DFT results

Ba2CaB6O12 (R-3c) by HSE06 hybrid DFT → theoretical least direct gap 6.91 eV, theoretical band gap with spin-orbit coupling 6.77 eV; vs expt.: Ba2CaB6O12 (R-3): optical gap = 6.97 eV (single crystal, UV transmission cutoff)